Q: What unit cell volume has been measured for Te3As2 (C2/m, Z = 4, diffraction)?
A: 569.1 Å³.

Task: give the experimental result for SnBi2Te4 (GeAs2Te4 structure type, septuple layers, R-3m, hexagonal axes, 21 atoms per cell, 300 K, powder x-ray diffraction).
Answer: unit cell volume 695.7 Å³

Task: give the experimental result for LiNiO2 (hexagonal layered, R-3m, hexagonal axes, Z = 3).
Answer: unit cell volume 102.4 Å³

Task: give the experimental result for RbFeO2 (Pbca, Z = 16, 300 K, neutron powder diffraction).
Answer: unit cell volume 1076 Å³

Task: give the experimental result for CeBS3 (Pna21, Z = 4, single crystal, 300 K, single-crystal XRD).
Answer: unit cell volume 408.8 Å³

Q: What unit cell volume has been measured for NaB5PbO9 (P21/c, 64 atoms per cell, 296 K, diffraction)?
A: 705.5 Å³.

Task: give the experimental result for ZnFe2O4 (spinel, Fd-3m, 56 atoms per cell).
Answer: unit cell volume 608.5 Å³

Q: What unit cell volume has been measured for Ba2Cu5F14 (C2/c, 84 atoms per cell, diffraction)?
A: 1111 Å³.

Q: What unit cell volume has been measured for Cd3As2 (centered tetragonal, I41/acd, 160 atoms per cell, single crystal, X-ray diffraction)?
A: 4076 Å³.

Task: give the experimental result for WSe2 (P63/mmc, Z = 2, diffraction).
Answer: unit cell volume 121.6 Å³

Task: give the experimental result for Tl2CoF4 (K2MgF4 type, I4/mmm, Z = 2).
Answer: unit cell volume 237 Å³

Q: What unit cell volume has been measured for LaFeO3 (orthorhombic perovskite, Pnma, 20 atoms per cell, powder, 300 K, Pbnm setting)?
A: 243.1 Å³.